DFT results

- NiAuSe2 (space group R-3m): r2SCAN energy above hull (E$_{hull}$) 24 meV per atom, cohesive energy of the solid 3.52 eV/atom, density of states at the Fermi level 0.29 per eV per atom, band-structure Sommerfeld coefficient γ$_{band}$ 2.72 mJ/(mol K²), crystallographic density D$_x$ 8.39 g/cm3, E$_{form}$ (SOC) -0.224 eV/atom
- hexagonal Mg$_5$Au$_3$Sn (space group P6$_3$/mcm): r2SCAN energy above hull (E$_{hull}$) 93 meV per atom, cohesive energy of the solid 2.86 eV/atom, density of states at the Fermi level 0.27 per eV per atom, band-structure Sommerfeld coefficient γ$_{band}$ 5.76 mJ/(mol K²), crystallographic density D$_x$ 7.91 g/cm3, E$_{form}$ (SOC) -0.415 eV/atom
- B2 NiSi (space group Pm-3m): r2SCAN energy above hull (E$_{hull}$) 239 meV per atom, cohesive energy of the solid 4.90 eV/atom, density of states at the Fermi level 0.21 per eV per atom, band-structure Sommerfeld coefficient γ$_{band}$ 1.00 mJ/(mol K²), crystallographic density D$_x$ 6.57 g/cm3 [experiment: NiSi (Pnma): Sommerfeld coefficient 1.73 mJ/(mol K²), density 5.92 g/cm³]
- Ra4Mo3O10 (space group Immm): r2SCAN+U energy above hull (E$_{hull}$) 22 meV per atom, density of states at the Fermi level 0.22 per eV per atom, band-structure Sommerfeld coefficient γ$_{band}$ 8.7 mJ/(mol K²), crystallographic density D$_x$ 8.64 g/cm3, E$_{form}$ (SOC) -2.551 eV/atom
- Zr2AuZn (space group Amm2): r2SCAN energy above hull (E$_{hull}$) 43 meV per atom, cohesive energy of the solid 4.49 eV/atom, density of states at the Fermi level 0.93 per eV per atom, band-structure Sommerfeld coefficient γ$_{band}$ 8.72 mJ/(mol K²), crystallographic density D$_x$ 9.45 g/cm3, E$_{form}$ (SOC) -0.446 eV/atom
- orthorhombic W$_2$Mo$_3$Si$_3$ (space group Ibam): r2SCAN energy above hull (E$_{hull}$) 18 meV per atom, cohesive energy of the solid 6.16 eV/atom, density of states at the Fermi level 0.47 per eV per atom, band-structure Sommerfeld coefficient γ$_{band}$ 8.88 mJ/(mol K²), crystallographic density D$_x$ 10.79 g/cm3, E$_{form}$ (SOC) -0.293 eV/atom
- orthorhombic FeCo$_2$Al$_8$ (space group Immm): r2SCAN energy above hull (E$_{hull}$) 61 meV per atom, cohesive energy of the solid 4.18 eV/atom, density of states at the Fermi level 0.19 per eV per atom, band-structure Sommerfeld coefficient γ$_{band}$ 5.0 mJ/(mol K²), crystallographic density D$_x$ 4.33 g/cm3
- tetragonal Ca$_5$Pt$_2$Au (space group I4/mcm): r2SCAN energy above hull (E$_{hull}$) 0.0 meV per atom, cohesive energy of the solid 3.99 eV/atom, density of states at the Fermi level 0.58 per eV per atom, band-structure Sommerfeld coefficient γ$_{band}$ 10.88 mJ/(mol K²), crystallographic density D$_x$ 6.22 g/cm3, E$_{form}$ (SOC) -0.815 eV/atom
- monoclinic ordered Hf$_{0.5}$Ti$_{2.5}$C$_2$ (space group C2/m): r2SCAN energy above hull (E$_{hull}$) 94 meV per atom, cohesive energy of the solid 6.84 eV/atom, density of states at the Fermi level 0.57 per eV per atom, band-structure Sommerfeld coefficient γ$_{band}$ 6.70 mJ/(mol K²), crystallographic density D$_x$ 6.10 g/cm3, E$_{form}$ (SOC) -0.814 eV/atom
- Mg2IrSb (space group P63/mmc): r2SCAN energy above hull (E$_{hull}$) 9 meV per atom, cohesive energy of the solid 3.73 eV/atom, density of states at the Fermi level 0.22 per eV per atom, band-structure Sommerfeld coefficient γ$_{band}$ 2.04 mJ/(mol K²), crystallographic density D$_x$ 7.92 g/cm3, E$_{form}$ (SOC) -0.445 eV/atom
- rhombohedral Nb$_2$WSe$_4$S$_2$ (space group R3m): r2SCAN+rVV10 energy above hull (E$_{hull}$) 57 meV per atom, cohesive energy of the solid 5.24 eV/atom, density of states at the Fermi level 0.08 per eV per atom, band-structure Sommerfeld coefficient γ$_{band}$ 1.71 mJ/(mol K²), crystallographic density D$_x$ 6.64 g/cm3, E$_{form}$ (SOC) -0.912 eV/atom
- tetragonal Sr$_2$MnRh$_4$Ge$_3$ (space group P$\bar{4}$m2): r2SCAN energy above hull (E$_{hull}$) 12 meV per atom, cohesive energy of the solid 4.75 eV/atom, density of states at the Fermi level 0.38 per eV per atom, band-structure Sommerfeld coefficient γ$_{band}$ 8.9 mJ/(mol K²), crystallographic density D$_x$ 7.64 g/cm3
- tetragonal Sr$_2$Pt$_4$GaAs$_3$ (space group P$\bar{4}$m2): r2SCAN energy above hull (E$_{hull}$) 102 meV per atom, cohesive energy of the solid 4.63 eV/atom, density of states at the Fermi level 0.54 per eV per atom, band-structure Sommerfeld coefficient γ$_{band}$ 12.8 mJ/(mol K²), crystallographic density D$_x$ 10.46 g/cm3, E$_{form}$ (SOC) -0.836 eV/atom
- triclinic Mg$_6$InBi$_5$ (space group P$\bar{1}$): r2SCAN+rVV10 energy above hull (E$_{hull}$) 122 meV per atom, cohesive energy of the solid 2.33 eV/atom, density of states at the Fermi level 0.31 per eV per atom, band-structure Sommerfeld coefficient γ$_{band}$ 8.6 mJ/(mol K²), crystallographic density D$_x$ 6.67 g/cm3, E$_{form}$ (SOC) -0.137 eV/atom
- cubic Ba$_2$ScHfS$_6$ (space group Fm$\bar{3}$m): r2SCAN+rVV10 energy above hull (E$_{hull}$) 87 meV per atom, cohesive energy of the solid 5.46 eV/atom, density of states at the Fermi level 0.39 per eV per atom, band-structure Sommerfeld coefficient γ$_{band}$ 9.3 mJ/(mol K²), crystallographic density D$_x$ 4.64 g/cm3, E$_{form}$ (SOC) -2.074 eV/atom
- rhombohedral Cr$_4$SbSe$_8$ (space group R$\bar{3}$m): r2SCAN energy above hull (E$_{hull}$) 72 meV per atom, cohesive energy of the solid 3.46 eV/atom, density of states at the Fermi level 0.40 per eV per atom, band-structure Sommerfeld coefficient γ$_{band}$ 12.3 mJ/(mol K²), crystallographic density D$_x$ 5.29 g/cm3, E$_{form}$ (SOC) -0.632 eV/atom